When GaAl<sub>5</sub>P<sub>3</sub>As<sub>3</sub> in Pmm2 is calculated with PET-OMAD-S (machine-learned potential), the lowest optical phonon at the zone centre (negative if imaginary) is 64.33 cm⁻¹, the mean linear thermal expansion coefficient at 300 K is 3.236 10⁻⁶/K, the mean Grüneisen parameter at 300 K is 0.434, the heat capacity at constant pressure at 300 K is 260.3 J/(mol K) and the entropy at 298.15 K is 314.5 J/(mol K).
Measurements on TaB (Cmcm) find a heat capacity of 47.34 J/(mol K) (CrB type). When CrB-type TaB is calculated with PET-OMAD-S (machine-learned potential), the lowest optical phonon at the zone centre (negative if imaginary) is 161.9 cm⁻¹, the mean linear thermal expansion coefficient at 300 K is 5.511 10⁻⁶/K, the mean Grüneisen parameter at 300 K is 1.569, the heat capacity at constant pressure at 300 K is 37.84 J/(mol K) and the entropy at 298.15 K is 38.56 J/(mol K).
When In<sub>3</sub>PAsSb in P3m1 is calculated with r²SCAN, the lowest optical phonon at the zone centre (negative if imaginary) is 35.14 cm⁻¹, the mean linear thermal expansion coefficient at 300 K is 5.352 10⁻⁶/K, the thermal expansion coefficient across the c axis at 300 K is 5.547 10⁻⁶/K, the thermal expansion coefficient along the c axis at 300 K is 4.963 10⁻⁶/K, the mean Grüneisen parameter at 300 K is 0.656 and the heat capacity at constant pressure at 300 K is 142.02 J/(mol K).
When V<sub>3</sub>Cu in Cmmm is calculated with PET-OMAD-S (machine-learned potential), the lowest optical phonon at the zone centre (negative if imaginary) is 95.33 cm⁻¹, the mean linear thermal expansion coefficient at 300 K is 10.32 10⁻⁶/K, the mean Grüneisen parameter at 300 K is 1.728, the heat capacity at constant pressure at 300 K is 93.80 J/(mol K) and the entropy at 298.15 K is 115.76 J/(mol K).
When CaTa<sub>2</sub>O<sub>6</sub> in P-31m is calculated with GGA-PBEsol, the lowest optical phonon at the zone centre (negative if imaginary) is 13.95 cm⁻¹, the mean electronic relative permittivity is 4.332, the mean linear thermal expansion coefficient at 300 K is 7.861 10⁻⁶/K, the mean Grüneisen parameter at 300 K is 0.938, the heat capacity at constant pressure at 300 K is 171.54 J/(mol K) and the entropy at 298.15 K is 187.47 J/(mol K).
Measurements on SiO2 (quartz α) at ambient pressure find a heat capacity of 44.43 J/(mol K). Measurements on SiO2 (quartz, P3121) at ambient pressure find a standard entropy of 41.4 J/(mol K) (298 K, calorimetry). We ran GGA-PBEsol on SiO<sub>2</sub> in C222<sub>1</sub> (at 6 GPa) and found that its lowest optical phonon at the zone centre (negative if imaginary) is 53.97 cm⁻¹, its heat capacity at constant pressure at 300 K is 44.40 J/(mol K) and its entropy at 298.15 K is 43.35 J/(mol K).
When VSi in P2<sub>1</sub>3 is calculated with r²SCAN, the lowest optical phonon at the zone centre (negative if imaginary) is 168.1 cm⁻¹, the mean linear thermal expansion coefficient at 300 K is 7.303 10⁻⁶/K, the mean Grüneisen parameter at 300 K is 1.516, the heat capacity at constant pressure at 300 K is 43.70 J/(mol K) and the entropy at 298.15 K is 43.52 J/(mol K).
Experiment gives Cu3Al (phase not stated) a heat capacity of 97.24 J/(mol K) (290 to 373 K, mean over 17-100 C). When L12 Cu3Al in Pm-3m is calculated with r²SCAN, the lowest optical phonon at the zone centre (negative if imaginary) is 166.3 cm⁻¹, the mean linear thermal expansion coefficient at 300 K is 14.43 10⁻⁶/K, the mean Grüneisen parameter at 300 K is 2.011, the heat capacity at constant pressure at 300 K is 95.76 J/(mol K) and the entropy at 298.15 K is 121.20 J/(mol K).
When ordered In<sub>2</sub>P<sub>0.5</sub>As<sub>0.5</sub>Bi in P-42m is calculated with GGA-PBEsol, the lowest optical phonon at the zone centre (negative if imaginary) is 31.18 cm⁻¹, the mean linear thermal expansion coefficient at 300 K is 2.891 10⁻⁶/K, the mean Grüneisen parameter at 300 K is 0.319, the heat capacity at constant pressure at 300 K is 95.88 J/(mol K) and the entropy at 298.15 K is 177.20 J/(mol K).
We ran r²SCAN on CdSnPSb in I2<sub>1</sub>2<sub>1</sub>2<sub>1</sub> and found that its lowest optical phonon at the zone centre (negative if imaginary) is 44.94 cm⁻¹, its mean linear thermal expansion coefficient at 300 K is 5.374 10⁻⁶/K, its mean Grüneisen parameter at 300 K is 0.634, its heat capacity at constant pressure at 300 K is 94.52 J/(mol K) and its entropy at 298.15 K is 156.64 J/(mol K).
We ran GGA-PBEsol on B<sub>2</sub>CTe in I-42d and found that its lowest optical phonon at the zone centre (negative if imaginary) is 172.9 cm⁻¹, its mean linear thermal expansion coefficient at 300 K is 4.108 10⁻⁶/K, its thermal expansion coefficient across the c axis at 300 K is 5.192 10⁻⁶/K, its thermal expansion coefficient along the c axis at 300 K is 1.939 10⁻⁶/K, its mean Grüneisen parameter at 300 K is 0.934 and its heat capacity at constant pressure at 300 K is 62.76 J/(mol K).
We ran r²SCAN on BaCa3Pd in Pm-3m and found that its lowest optical phonon at the zone centre (negative if imaginary) is 44.02 cm⁻¹, its mean linear thermal expansion coefficient at 300 K is 13.80 10⁻⁶/K, its mean Grüneisen parameter at 300 K is 0.928, its heat capacity at constant pressure at 300 K is 126.05 J/(mol K) and its entropy at 298.15 K is 230.50 J/(mol K).
Experimentally, FeAsS (P21/c) at ambient pressure has a linear thermal expansion coefficient of 10.3 10⁻⁶/K (300 to 673 K, in situ synchrotron X-ray diffraction). Experimentally, FeAsS (arsenopyrite, P21/c) at ambient pressure has a heat capacity of 70.17 J/(mol K) (273 to 373 K, mean over 0-100 C) and a standard entropy of 68.5 J/(mol K) (298 K). We ran PET-OMAD-S (machine-learned potential) on arsenopyrite FeAsS (at 3 GPa) and found that its lowest optical phonon at the zone centre (negative if imaginary) is 141.3 cm⁻¹, its mean linear thermal expansion coefficient at 300 K is 7.393 10⁻⁶/K, its mean Grüneisen parameter at 300 K is 1.393, its heat capacity at constant pressure at 300 K is 63.90 J/(mol K) and its entropy at 298.15 K is 61.56 J/(mol K).
We ran PET-OMAD-S (machine-learned potential) on GeHfO<sub>3</sub> in R3m and found that its lowest optical phonon at the zone centre (negative if imaginary) is 159.7 cm⁻¹, its mean linear thermal expansion coefficient at 300 K is 2.436 10⁻⁶/K, its mean Grüneisen parameter at 300 K is 0.348, its heat capacity at constant pressure at 300 K is 101.10 J/(mol K) and its entropy at 298.15 K is 116.70 J/(mol K).
As measured, ZrSi (phase not stated) has a linear thermal expansion coefficient of 8.3 10⁻⁶/K. When FeB-type ZrSi is calculated with GGA-PBEsol, the lowest optical phonon at the zone centre (negative if imaginary) is 150.3 cm⁻¹, the mean linear thermal expansion coefficient at 300 K is 7.075 10⁻⁶/K, the mean Grüneisen parameter at 300 K is 1.527, the heat capacity at constant pressure at 300 K is 44.42 J/(mol K) and the entropy at 298.15 K is 47.08 J/(mol K).
We ran GGA-PBEsol on AgTaS3 in Cmcm and found that its lowest optical phonon at the zone centre (negative if imaginary) is 27.05 cm⁻¹, its mean linear thermal expansion coefficient at 300 K is 7.967 10⁻⁶/K, its mean Grüneisen parameter at 300 K is 1.060, its heat capacity at constant pressure at 300 K is 112.95 J/(mol K) and its entropy at 298.15 K is 155.15 J/(mol K).